DFT results

Po (Pm-3m) by r2SCAN+rVV10 => formation energy 0.00 eV per atom
AgAuHf (#107) by PBEsol+U => density of states within about 0.2 eV of the Fermi energy 0.514 states/eV per atom, mean carrier speed at the Fermi energy 2.461 10⁵ m/s
hexagonal PtSb(10-10) on top of hexagonal Ru(10-10) by r2SCAN+rVV10 => work of separation 3.15 J/m², minimum atom–atom distance between film and substrate 2.67 Å, ΔΦ (PtSb relative to Ru) -0.231 eV
non-crystalline Zr33.33O66.67, Ce on the Zr site (Ce_Zr), site-averaged by r2SCAN (remark: the same calculation in HSE06 failed its lab check; a learned potential made the glass) => (+/0) thermodynamic transition level above the valence band edge 0.14 eV, (0/-) thermodynamic transition level above the valence band edge 2.68 eV
Sc2Pb3O6 (#139) by SG4 => mean atomic volume 15.2 Å^3/atom
wurtzite GaN (#186), B–F complex (B_Ga–F_N) by HSE06 => (2+/0) thermodynamic transition level above the valence band edge 2.70 eV, (2+/0) thermodynamic transition level below the conduction band edge 0.50 eV
Zn4O3S (#121), free carriers (electrons) by HSE06 with spin–orbit coupling => 600 K Seebeck coefficient when doped to 1e+18 carriers per cubic centimeter -391 μV K⁻¹, 600 K Seebeck coefficient when doped to 1e+19 carriers per cubic centimeter -202 μV K⁻¹, 600 K Seebeck coefficient when doped to 1e+20 carriers per cubic centimeter -66 μV K⁻¹
CuLaBaTe2Se (#63), free carriers (electrons) by HSE06 with spin–orbit coupling => 300 K Seebeck coefficient when doped to 1e+18 carriers per cubic centimeter -401 μV K⁻¹, 300 K Seebeck coefficient when doped to 1e+19 carriers per cubic centimeter -210 μV K⁻¹, 300 K Seebeck coefficient when doped to 1e+20 carriers per cubic centimeter -67 μV K⁻¹
ordered Hg0.6Zn0.4S0.8Te0.2 (#160) by PBEsol => calculated band gap 0.00 eV
CdBiS2Br (#12), Fe on the Cd site (Fe_Cd), 2a site, fractional coordinates 0, 0, 0, growth limit where the defect forms most readily by r2SCAN with HSE06 band edges => E_f(q = -2, E_F = E_VBM) 5.67 eV
ZnAu5Sc6 (#65) by r2SCAN => per-atom electron population of the occupied Sc(3d) states 1.9, centre of gravity of the occupied Sc 3d states with respect to the Fermi energy -2.29 eV, per-atom electron population of the occupied Au(5d) states 9.6, centre of gravity of the occupied Au 5d states with respect to the Fermi energy -5.26 eV, per-atom electron population of the occupied Zn(3d) states 9.9, centre of gravity of the occupied Zn 3d states with respect to the Fermi energy -7.38 eV
AlMn6Si (#123) by r2SCAN => K_0 126 GPa
ordered Sr0.8Ca0.2Te (#139), (001) slab, terminated by SrTe over SrTe and CaTe, from the bulk band edges by HSE06 => surface EA 2.46 eV
CaO2 (#33), 300 K by r2SCAN => phonon frequency below which 50% of the heat is carried 106 cm-1, phonon frequency below which 90% of the heat is carried 236 cm-1
AmB2O4Cl (#2) by r2SCAN => average Bader volume of Am 17.6 Å³, average Bader volume of B 1.5 Å³, average Bader volume of O 13.7 Å³, average Bader volume of Cl 27.9 Å³
Zr3MnS6 (#36) by r2SCAN => calculated band gap 0.00 eV
ordered HgS0.2Se0.2Te0.6 (#160) by PBEsol => K_0 45 GPa
Au2PtMn (#139) by r2SCAN => DOS(E_F) (with SOC) 0.35 per eV per atom
PdRh4 (#71) by r2SCAN => unscreened plasma energy of the conduction electrons 7.51 eV, smallest principal Drude plasma energy ħω_p 6.90 eV, first (lowest) plasmon energy 8.83 eV, plasmonic FOM (−Re ε/Im ε) at 633 nm 1.3, solar absorptivity of the opaque material 16 %, daylight transmission at 10 nm thickness 12 %
CrMg2Lu3S8 (#166) by r2SCAN => average Bader volume of Lu 13.5 Å³, average Bader volume of Mg 6.7 Å³, average Bader volume of Cr 10.4 Å³, average Bader volume of S 31.0 Å³
Ti4C2SbAs (#187), in the Sc4C2SbAs lattice by MS-PBEl => calculated band gap 0.00 eV
pyrochlore Ta2Sn2O7 by r2SCAN => shortest Ta–O bond length 1.99 Å, shortest Sn–O bond length 2.30 Å
CuPdTe3 (P21/m) by r2SCAN+rVV10 => average Bader volume of Cu 17.6 Å³, average Bader volume of Pd 18.6 Å³, average Bader volume of Te 29.9 Å³
Gd2C (#166), ε_[0001] = -2%, uniaxial by PBEsol => total magnetic moment per atom 5.12 μB/atom [measured: unstrained Gd2C (anti-CdCl2-type layered rhombohedral, R-3m): saturation moment per atom = 5.2 μB (single crystal, 2 K, vibrating sample magnetometry)]
Al3Li4Ge3O12I (#218), neutral vacant Al site (Va_Al), Al-rich by r2SCAN => defect formation energy without geometry optimisation 14.17 eV
Ru2V2Ti2TaZr (#115) by r2SCAN => density of states within about 0.4 eV of the Fermi energy 0.737 states/eV per atom, maximum local spin moment 2.023 μ_B
Ca2SrBa3Te6 (#12), (11-2) slab, terminated by Ca2SrBa3Te6 over Ca2SrBa3Te6, from the bulk band edges by r2SCAN+rVV10 => surface EA 2.74 eV
RuMgGe4 (#140) by r2SCAN => modulus of rigidity 75.1 GPa, E-modulus 178 GPa, Poisson ratio (ν) 0.18, calculated density 6.80 g/cm³, incompressibility K 90.3 GPa, universal anisotropy 0.24
CaCu (Cmcm) by r2SCAN => K_0 40 GPa
V2Rh5Pt5 (C2/m) by r2SCAN => formation energy -0.37 eV per atom
SbI3 on phosphorene by HSE06 with r2SCAN's spin-orbit shift => calculated E_g(phosphorene) 1.554 eV, calculated E_g(SbI3) 2.416 eV
Y2RhSi3 (P6/mmm) by r2SCAN => real part of the dielectric function at 633 nm 3.0, imaginary relative permittivity (2nk) at 633 nm 23